First-principles data

[r²SCAN with HSE06 band edges] Mg2P4SiSn in #82, magnesium-site praseodymium (Pr_Mg), growth environment most conducive to this defect, lattice site 2c (0, 0.5, 0.25): midgap formation energy = 1.66 eV
[r²SCAN0] red copper oxide in #224: average volume per atom = 13 Å³/atom; vs experiment: volume 12.97 Å³/atom (diffraction)
[DFT (r2SCAN)] GaLaNi2P in #129: B_0 = 130 GPa
[N12] Cd5Hg2S4Se3 in #160 (remark: doubtful: it includes the strain energy of another functional's geometry): heat of formation = -0.4 eV per atom
[HSE06 + SOC] LuTe2Tl in #166: Seebeck coefficient at zero doping and 600 K with 1/τ(E) ∝ DOS(E) = 638 uV/K, Seebeck coefficient at zero doping and 900 K with 1/τ(E) ∝ DOS(E) = 420 uV/K
[DFT (LDA)] scandium trichloride in #221: min. optical phonon freq. at Γ (imag. as negative) = 73.18 cm-1, relative permittivity ε_r (electronic contribution, averaged over directions) = 3.768, long-wavelength index of refraction (isotropic average) = 1.941, signed birefringence (n_ε − n_ω) = 0.000
[strained cells' stresses (r²SCAN+rVV10)] Ga2Mg2S3Te2 in #164, temperature: 600, bands: hse06, carriers: holes, doping: 19: longitudinal elastic modulus (AMSET input) = 67 GPa
[DFT (r2SCAN)] C5Ca4CuNi2 in #12: wavelength at the reflectance minimum = 470 nm, minimum reflectance of the dip = 27 %